{"formula": "NbSiP", "sg": "P4/nmm", "xc": "PBE", "bulk elastic modulus [GPa]": 168}
{"formula": "hexagonal Y₂NbBe₄S", "sg": "No. 187", "xc": "r²SCAN", "bulk elastic modulus [GPa]": 101}
{"formula": "hexagonal niobium diboride", "xc": "PET-OMat-S (machine-learned potential)", "bulk elastic modulus [GPa]": 263}
{"formula": "hexagonal beryllium", "sg": "No. 194", "case": "6 GPa", "experimental value": "Be (P63/mmc) at ambient pressure: bulk modulus 114.74 GPa (298 K)", "xc": "PET-OMAD-S (machine-learned potential)", "bulk elastic modulus [GPa]": 141}
{"formula": "cubic beryllium telluride", "sg": "No. 216", "experimental value": "bulk modulus 66.8 GPa (zinc blende (B3), powder, 300 K)", "xc": "r²SCAN", "bulk elastic modulus [GPa]": 59}
{"formula": "trigonal GaAlNP", "sg": "No. 156", "xc": "LDA", "bulk elastic modulus [GPa]": 115}
{"formula": "RbBiAl2O6", "sg": "C2/m", "xc": "r²SCAN+rVV10", "bulk elastic modulus [GPa]": 65}
{"formula": "orthorhombic calcium metatantalate", "sg": "No. 26", "xc": "r²SCAN", "bulk elastic modulus [GPa]": 133}